First-principles data

PBEsol+DMFT predicts that Ba2RhAgN (space group P4/mmm, tetragonal) has a γ_el of 4.420 mJ/(mol K²).

PBEsol+DMFT gives cubic Laves phase CaNi2 a γ_el of 11.190 mJ/(mol K²). Measurements on it find a Sommerfeld coefficient of 18 mJ/(mol K²) (by relaxation calorimetry, on a single crystal).

PBEsol+DMFT predicts that CoCu8 (space group I4/mmm) has a γ_el of 48.303 mJ/(mol K²).

PBEsol+DMFT predicts that Ti3NiS6 (space group R-3, rhombohedral) (uniaxially strained by +3% along [1-100]) has a γ_el of 13.03 mJ/(mol K²). In the lab, unstrained Ni0.3333TiS2 (alloy) shows a Sommerfeld coefficient of 10 mJ/(mol K²).

PBEsol+DMFT predicts that VPd2Ni (space group P4/mmm) has a γ_el of 23.628 mJ/(mol K²).

PBEsol+DMFT gives L12 Fe3Ge (+2% strain along [001], no Poisson relaxation) a γ_el of 105.24 mJ/(mol K²).

PBEsol+DMFT predicts that RhNiSi3Ge (space group Cm) has a γ_el of 3.750 mJ/(mol K²).

PBEsol+DMFT predicts that Cr2MoVN4 (space group P-6m2, hexagonal) (P-6m2 ordered phase, 18% dissimilar pairs) has a γ_el of 15.520 mJ/(mol K²).